Calculated properties

| Compound | Method | V/N [A^3/atom] | experimental value |
|---|---|---|---|
| D024 TiNi3 | r2SCAN meta-GGA | 11.4 | volume 11.67 Å³/atom (diffraction) |